Values from experiment

formula & method & cell volume V \\
\hline
MgZn2 (simple hexagonal, P63/mmc, 12 atoms per cell, coherent precipitate in aged Mg-5.5Zn) & experiment & 199 Å³, or 16.59 Å³ per atom \\
MnFeH4O2F5 (Imma, 52 atoms per cell, diffraction) & experiment & 555 Å³, or 10.67 Å³ per atom \\
NdSi2Ni2 (I4/mmm, Z = 2, diffraction) & experiment & 155.8 Å³, or 15.58 Å³ per atom \\
SrCu3Fe4O12 (cubic AA'3B4O12-type perovskite, Im-3, 40 atoms per cell) & experiment & 396.9 Å³, or 9.92 Å³ per atom \\
Zr(FeGe)6 (P6/mmm, 13 atoms per cell, 2 K, powder neutron diffraction) & experiment & 176.7 Å³, or 13.59 Å³ per atom \\
TiPb2Se2ClO7F (P21, Z = 2, 293 K, diffraction) & experiment & 445.3 Å³, or 15.90 Å³ per atom \\
HgH6C6N2Cl2O (P-1, 36 atoms per cell, 173 K, diffraction) & experiment & 444.5 Å³, or 12.35 Å³ per atom \\
Hf6Co16Si7 (Th6Mn23 type (G phase), Fm-3m, Z = 4) & experiment & 1483 Å³, or 12.79 Å³ per atom \\